Calculated properties

Crystal; Symmetry; System; Method; Remark; Result; experiment
AgMg3(CO3)4; C2; at 600 K; r²SCAN; -; "κ_L along a 2.2 W/(m K); lattice contribution to the b-axis thermal conductivity 1.9 W/(m K); lattice thermal conductivity κ_l in the c direction 2.5 W/(m K)"; -
MnMgAg2O4; P2/m; 300 K; r²SCAN+U; -; "κ_L along a 16 W/(m K); lattice contribution to the b-axis thermal conductivity 29 W/(m K); lattice thermal conductivity κ_l in the c direction 30 W/(m K)"; -
InSrAsO; P63mc; 600 K; r²SCAN; -; "phonon thermal conductivity 2.4 W/(m K); phonon thermal conductivity of the isotopically pure crystal 2.4 W/(m K); lattice thermal conductivity of a polycrystal with 100 nm grains 1.8 W/(m K); thermal diffusivity α (lattice only) 1.4 mm²/s; ρc_v 1.74 MJ/(m³ K); anharmonic linewidth/frequency (heat-capacity-weighted, %) 3.8"; -
LiSrC3O3N3; C2/c; at 300 K; r²SCAN; -; "κ_L along a 2.4 W/(m K); lattice contribution to the b-axis thermal conductivity 2.0 W/(m K); lattice thermal conductivity κ_l in the c direction 1.5 W/(m K)"; -
GaEu3O6; Cmc21; 300 K; r²SCAN; -; "phonon thermal conductivity 5.4 W/(m K); phonon thermal conductivity of the isotopically pure crystal 5.4 W/(m K); lattice thermal conductivity of a polycrystal with 100 nm grains 3.2 W/(m K); thermal diffusivity α (lattice only) 2.2 mm²/s; ρc_v 2.41 MJ/(m³ K); anharmonic linewidth/frequency (heat-capacity-weighted, %) 1.8"; -
melilite-type Be2Gd2GeO7; -; 600 K; r²SCAN; -; "κ_L along a 3.1 W/(m K); lattice contribution to the b-axis thermal conductivity 3.1 W/(m K); lattice thermal conductivity κ_l in the c direction 3.4 W/(m K)"; -
MgCoTeO6; P-31c; at 300 K; r²SCAN+U; -; "κ_L along a 9.5 W/(m K); lattice contribution to the b-axis thermal conductivity 9.5 W/(m K); lattice thermal conductivity κ_l in the c direction 5.0 W/(m K)"; -
GaCdSbTe; R3m; 300 K; r²SCAN+rVV10; -; "phonon thermal conductivity 6.9 W/(m K); phonon thermal conductivity of the isotopically pure crystal 7.0 W/(m K); lattice thermal conductivity of a polycrystal with 100 nm grains 3.9 W/(m K); thermal diffusivity α (lattice only) 5.4 mm²/s; ρc_v 1.28 MJ/(m³ K); anharmonic linewidth/frequency (heat-capacity-weighted, %) 1.3"; -
Ca3NiTiO6; R-3c; at 300 K; r²SCAN+U; -; "κ_L along a 2.1 W/(m K); lattice contribution to the b-axis thermal conductivity 2.1 W/(m K); lattice thermal conductivity κ_l in the c direction 3.3 W/(m K)"; -
Mg30NiFeO32; P4/mmm; at 600 K; r²SCAN+U; -; "phonon thermal conductivity 15 W/(m K); phonon thermal conductivity of the isotopically pure crystal 15 W/(m K); lattice thermal conductivity of a polycrystal with 100 nm grains 8.9 W/(m K); thermal diffusivity α (lattice only) 3.6 mm²/s; ρc_v 4.11 MJ/(m³ K); anharmonic linewidth/frequency (heat-capacity-weighted, %) 2.2"; -
Mn2CaPN; Cmcm; 300 K; r²SCAN; -; "phonon thermal conductivity 11 W/(m K); phonon thermal conductivity of the isotopically pure crystal 11 W/(m K); lattice thermal conductivity of a polycrystal with 100 nm grains 7.2 W/(m K); thermal diffusivity α (lattice only) 4.6 mm²/s; ρc_v 2.44 MJ/(m³ K); anharmonic linewidth/frequency (heat-capacity-weighted, %) 1.0"; -
SnCu2BaSeS3; P1; 300 K; r²SCAN+rVV10; -; "phonon thermal conductivity 1.2 W/(m K); phonon thermal conductivity of the isotopically pure crystal 1.2 W/(m K); lattice thermal conductivity of a polycrystal with 100 nm grains 0.90 W/(m K); thermal diffusivity α (lattice only) 0.74 mm²/s; ρc_v 1.60 MJ/(m³ K); anharmonic linewidth/frequency (heat-capacity-weighted, %) 3.2"; -
YS2; P21/c; at 300 K; r²SCAN; -; "phonon thermal conductivity 2.9 W/(m K); phonon thermal conductivity of the isotopically pure crystal 2.9 W/(m K); lattice thermal conductivity of a polycrystal with 100 nm grains 2.3 W/(m K); thermal diffusivity α (lattice only) 1.5 mm²/s; ρc_v 1.87 MJ/(m³ K); anharmonic linewidth/frequency (heat-capacity-weighted, %) 1.8"; -
Y2O2Te; Fddd; 600 K; r²SCAN; -; "phonon thermal conductivity 2.5 W/(m K); phonon thermal conductivity of the isotopically pure crystal 2.5 W/(m K); lattice thermal conductivity of a polycrystal with 100 nm grains 2.1 W/(m K); thermal diffusivity α (lattice only) 1.2 mm²/s; ρc_v 2.11 MJ/(m³ K); anharmonic linewidth/frequency (heat-capacity-weighted, %) 3.9"; -
W2ErLiO8; P2/c; 300 K; r²SCAN; -; "phonon thermal conductivity 1.7 W/(m K); phonon thermal conductivity of the isotopically pure crystal 1.7 W/(m K); lattice thermal conductivity of a polycrystal with 100 nm grains 1.5 W/(m K); thermal diffusivity α (lattice only) 0.66 mm²/s; ρc_v 2.57 MJ/(m³ K); anharmonic linewidth/frequency (heat-capacity-weighted, %) 4.3"; -
CrAuS4; P2/m; 300 K; r²SCAN; -; "phonon thermal conductivity 23 W/(m K); phonon thermal conductivity of the isotopically pure crystal 23 W/(m K); lattice thermal conductivity of a polycrystal with 100 nm grains 12 W/(m K); thermal diffusivity α (lattice only) 12 mm²/s; ρc_v 1.88 MJ/(m³ K); anharmonic linewidth/frequency (heat-capacity-weighted, %) 0.52"; -
Ba6Re2ON6; R-3; at 300 K; r²SCAN; "metallic, and in good metals electrons carry most of the heat; the lattice part leaves out scattering by electrons, so may be too high"; "phonon thermal conductivity 1.6 W/(m K); phonon thermal conductivity of the isotopically pure crystal 1.6 W/(m K); lattice thermal conductivity of a polycrystal with 100 nm grains 1.2 W/(m K); thermal diffusivity α (lattice only) 0.96 mm²/s; ρc_v 1.62 MJ/(m³ K); anharmonic linewidth/frequency (heat-capacity-weighted, %) 4.6"; -
BeP2; P41212; 600 K; r²SCAN; -; "κ_L along a 28 W/(m K); lattice contribution to the b-axis thermal conductivity 28 W/(m K); lattice thermal conductivity κ_l in the c direction 19 W/(m K)"; -
Ca2BaSb2; P-3m1; 600 K; r²SCAN+rVV10; -; "phonon thermal conductivity 1.6 W/(m K); phonon thermal conductivity of the isotopically pure crystal 1.6 W/(m K); lattice thermal conductivity of a polycrystal with 100 nm grains 1.2 W/(m K); thermal diffusivity α (lattice only) 1.5 mm²/s; ρc_v 1.07 MJ/(m³ K); anharmonic linewidth/frequency (heat-capacity-weighted, %) 2.8"; -
MgBiIO6; P312; 600 K; r²SCAN; -; "phonon thermal conductivity 2.6 W/(m K); phonon thermal conductivity of the isotopically pure crystal 2.6 W/(m K); lattice thermal conductivity of a polycrystal with 100 nm grains 2.2 W/(m K); thermal diffusivity α (lattice only) 0.89 mm²/s; ρc_v 2.94 MJ/(m³ K); anharmonic linewidth/frequency (heat-capacity-weighted, %) 3.4"; -
SnHg2SiP4; I-4; 600 K; r²SCAN; -; "κ_L along a 0.90 W/(m K); lattice contribution to the b-axis thermal conductivity 0.90 W/(m K); lattice thermal conductivity κ_l in the c direction 0.82 W/(m K)"; -
beta-NaFeO2-type InLiS2; -; 300 K; r²SCAN; -; "κ_L along a 6.1 W/(m K); lattice contribution to the b-axis thermal conductivity 6.0 W/(m K); lattice thermal conductivity κ_l in the c direction 7.3 W/(m K)"; thermal conductivity = 0.076 W/(cm K), or 7.6 W/(m K), thermal conductivity = 7.6 W/(m K) (along c, 300 K)
AlCa3As3; Pnma; 600 K; r²SCAN; -; "κ_L along a 1.0 W/(m K); lattice contribution to the b-axis thermal conductivity 1.9 W/(m K); lattice thermal conductivity κ_l in the c direction 0.87 W/(m K)"; -
Ba2GeTe2S2; P21/m; 300 K; r²SCAN+rVV10; -; "κ_L along a 1.1 W/(m K); lattice contribution to the b-axis thermal conductivity 1.4 W/(m K); lattice thermal conductivity κ_l in the c direction 1.2 W/(m K)"; -